As measured, Ca2MgSi2O7 (P-421m) has a bulk modulus of 93.5 GPa (powder, synchrotron X-ray diffraction). As measured, Ca2MgSi2O7 (åkermanite, P-421m) has a density of 2.95 g/cm³. When monoclinic dicalcium magnesium disilicate [P2_1/c] is calculated with r2SCAN meta-GGA, the shear modulus is 44.3 GPa, the Young's modulus is 109 GPa, the Poisson ratio is 0.23, the density is 3.07 g/cm³, the hydrostatic bulk modulus is 59.0 GPa and the universal anisotropy index is 0.74.

When tetragonal ordered Mg0.2Cd0.8Te [I-4m2] is calculated with r2SCAN+rVV10, the shear modulus is 13.5 GPa, the Young's modulus is 36.5 GPa, the Poisson ratio is 0.35, the density is 5.37 g/cm³, the hydrostatic bulk modulus is 41.5 GPa and the universal anisotropy index is 1.0.

When Sc8CSe3S3 [R-3m] is calculated with r2SCAN meta-GGA, the shear modulus is 59.8 GPa, the Young's modulus is 146 GPa, the Poisson ratio is 0.22, the density is 4.02 g/cm³, the hydrostatic bulk modulus is 86.7 GPa and the universal anisotropy index is 0.36.

When monoclinic C12H10CuN2O6 [Cc] is calculated with r2SCAN+rVV10, the shear modulus is 10.9 GPa, the Young's modulus is 28.4 GPa, the Poisson ratio is 0.30, the density is 1.99 g/cm³, the hydrostatic bulk modulus is 20.2 GPa and the universal anisotropy index is 3.3.

We ran DFT (PBEsol) on W3Mo [Fm-3m] and found that its shear modulus is 147 GPa and its Young's modulus is 382 GPa.

When monoclinic PbY2Si2Se8 [Cc] is calculated with r2SCAN+rVV10, the shear modulus is 16 GPa and the Young's modulus is 42 GPa.

When CaMg2BiN [P4/mmm] is calculated with r2SCAN meta-GGA, the shear modulus is 57.4 GPa, the Young's modulus is 136 GPa, the Poisson ratio is 0.18, the density is 5.41 g/cm³, the hydrostatic bulk modulus is 71.4 GPa and the universal anisotropy index is 0.49.

We ran r2SCAN+rVV10 on rhombohedral BiScSe3 [R3m] and found that its shear modulus is 21.7 GPa, its Young's modulus is 54.2 GPa, its Poisson ratio is 0.25, its density is 6.17 g/cm³, its hydrostatic bulk modulus is 34.0 GPa and its universal anisotropy index is 1.2.

When Nb2Fe3Ru [P63/mmc] is calculated with r2SCAN meta-GGA, the shear modulus is 68.9 GPa, the Young's modulus is 184 GPa, the Poisson ratio is 0.34, the density is 8.90 g/cm³, the hydrostatic bulk modulus is 188 GPa and the universal anisotropy index is 0.21.

When Sr2Mg15Zn2 [R-3m] is calculated with r2SCAN meta-GGA, the shear modulus is 21.5 GPa, the Young's modulus is 53.5 GPa, the Poisson ratio is 0.25, the density is 2.38 g/cm³, the hydrostatic bulk modulus is 35.0 GPa and the universal anisotropy index is 0.24.

We ran r2SCAN meta-GGA on tetragonal Be2GeSiP4 [I-4] and found that its shear modulus is 73.5 GPa, its Young's modulus is 175 GPa, its Poisson ratio is 0.19, its density is 2.95 g/cm³, its hydrostatic bulk modulus is 95.3 GPa and its universal anisotropy index is 0.26.

When Ni6InP [R-3m] is calculated with r2SCAN meta-GGA, the shear modulus is 52.3 GPa, the Young's modulus is 143 GPa, the Poisson ratio is 0.37, the density is 8.91 g/cm³, the hydrostatic bulk modulus is 180 GPa and the universal anisotropy index is 1.4.

We ran r2SCAN+rVV10 on rhombohedral ordered Ga0.2Al0.8Sb [R3m] and found that its shear modulus is 33 GPa and its Young's modulus is 82 GPa.

When ScPd2AgGa2 [P-3m1] is calculated with r2SCAN meta-GGA, the shear modulus is 40.6 GPa, the Young's modulus is 110 GPa, the Poisson ratio is 0.35, the density is 8.55 g/cm³, the hydrostatic bulk modulus is 116 GPa and the universal anisotropy index is 1.8.

We ran r2SCAN meta-GGA on MoRu3 [Imm2] and found that its shear modulus is 171 GPa, its Young's modulus is 436 GPa, its Poisson ratio is 0.27, its density is 11.9 g/cm³, its hydrostatic bulk modulus is 319 GPa and its universal anisotropy index is 0.05.

Measurements on TeO3 (α) find a density of 5.07 g/cm³. We ran r2SCAN+rVV10 on monoclinic tellurium trioxide [C2/m] and found that its shear modulus is 30.8 GPa, its Young's modulus is 79.0 GPa, its Poisson ratio is 0.28, its density is 5.39 g/cm³, its hydrostatic bulk modulus is 34.5 GPa and its universal anisotropy index is 5.9.